Computed values

| Crystal | Symmetry | System | Functional | Remark | Result | experiment |
|---|---|---|---|---|---|---|
| Bi₂TaNbO₈ | C2, no. 5 | - | r²SCAN+rVV10 | - | mean atomic volume 13.0 Å^3/atom | - |
| BaLi | Pm3̄m, no. 221 | - | PET-OMAD-S (machine-learned potential) | - | Hill-averaged shear modulus G_H 6.31 GPa; E_Hill 15.53 GPa; highest Γ-point phonon frequency of the simulation cell 216.5 cm-1; enthalpy of mixing ΔH_mix with respect to pure Im3̄m barium and Im3̄m lithium 40.30 meV atom⁻¹; ν_H 0.232; polycrystalline longitudinal sound velocity 2.472 km s⁻¹ | - |
| YAlGe | I4₁md, no. 109 | - | GGA-PBE | - | mean atomic volume 21.2 Å^3/atom | YAlGe (Cmcm): volume = 20.31 Å³/atom (diffraction) |
| Ba₂GeS₄ | Pnma, no. 62 | - | r²SCANh | - | mean atomic volume 27.5 Å^3/atom | volume = 26.92 Å³/atom (diffraction) |
| ordered In₀.₅Al₀.₅N | R3m, no. 160 | under biaxial strain of -3% in the (0001) plane | PET-OMAD-S+D3(BJ) (machine-learned potential) | - | E_strained − E_unstrained 24.98 meV atom⁻¹; half-trace of the in-plane stress tensor (compression negative) -11.03 GPa | - |
| Pt₃Se₂I₂ | R3m, no. 160 | - | r²SCAN with spin-orbit coupling | - | r²SCAN band gap including spin–orbit coupling 1.48 eV | - |
| W₂IrAg | Pmm2, no. 25 | - | SevenNet-l3i5 (machine-learned potential) | - | lowest ω_opt(Γ) (< 0 if imaginary) 62.34 cm-1 | - |
| KMgAs | P4/nmm | - | GGA-PBEsol | - | lowest ω_opt(Γ) (< 0 if imaginary) 100.1 cm-1; directionally averaged lattice thermal conductivity κ_L at 300 K 3.833 W m-1 K-1; lattice thermal conductivity perpendicular to the c axis at 300 K 4.948 W m-1 K-1; c-axis lattice thermal conductivity at 300 K 1.604 W m-1 K-1; isotropic average of the lattice thermal conductivity tensor at 300 K in the absence of isotopic disorder 3.902 W m-1 K-1 | - |
| HfMoN₂ | P6̄m2, no. 187 | - | r2SCAN meta-GGA | - | mean atomic volume 10.8 Å^3/atom | - |
| rock-salt TiC | Fm-3m | - | GGA-PBEsol | - | elastic constant C44 171.0 GPa; ν_H 0.214; polycrystalline longitudinal sound velocity 10.15 km s⁻¹; transverse wave speed c_T in a polycrystalline solid 6.119 km s⁻¹; Debye temperature from elastic wave velocities 938.1 K | C44 = 178 GPa (single crystal, 298 K), Poisson's ratio = 0.19 (bulk value), longitudinal speed of sound = 10.03 km/s (298 K), transverse speed of sound = 6.1 km/s (ceramic, 96% dense, pulse-echo ultrasonic), Debye temperature = 845 K (calorimetric, per gram-atom of alloy, low-temperature heat capacity) |
| BaZrO₃ | Imma, no. 74 | - | r2SCAN meta-GGA | without LO-TO splitting | highest phonon wavenumber at q = 0 (without LO–TO splitting) 799 cm-1 | BaZrO3 (cubic perovskite, Pm-3m): highest zone-centre phonon = 516 cm⁻¹ (single crystal, infrared reflectivity with Kramers-Kronig analysis) |
| LaBO₃ | Pnma, no. 62 | temperature: 300, grain: 20 | r2SCAN meta-GGA | - | lattice contribution to the thermal conductivity at 300 K, maximized over direction (Boltzmann equation, r2SCAN functional) 4.35 W m-1 K-1; κ_L (avg., isotopically pure, 300 K, r2SCAN-BTE) 4.55 W m-1 K-1; four-phonon (4ph) share of scattering among the phonons responsible for heat transport at 300 K from the Peierls–Boltzmann equation in r2SCAN 6 %; thermal-conductivity-weighted median phonon mean free path at 300 K from r2SCAN BTE calculations 17.0 nm | - |